Computed values

Q: What does PBEsol give for orthorhombic niobium palladium silicide Nb₃Pd₄Si₄ in Immm, #71 (lattice parameters set to Zr₃Pd₄Si₄ values)?
A: The density of states within about 0.4 eV of the Fermi energy is 0.609 states/eV per atom.

Task: estimate the rev-vdW-DF2 result for monoclinic Re4 Se3 Te5 in Cm, #8.
Answer: density of states within about 0.4 eV of the Fermi energy 0.349 states/eV per atom

Experiment gives TaCo2Al (Fm-3m) an ordered moment of 0.75 μB (for Co).
Q: What does LDA give for TaCo2Al in Fm-3m?
A: The density of states within about 0.4 eV of the Fermi energy is 0.875 states/eV per atom, the spin polarization near the Fermi level is -4.58 % and the largest local magnetic moment (spin contribution) is 0.525 μB.

Q: What does r2SCAN give for the neutral V_In defect in tetragonal intermetallic PdAu₂In in I4̄m2, #119 (32-atom host supercell)?
A: The density of states within about 0.4 eV of the Fermi energy is 0.324 states/eV per atom.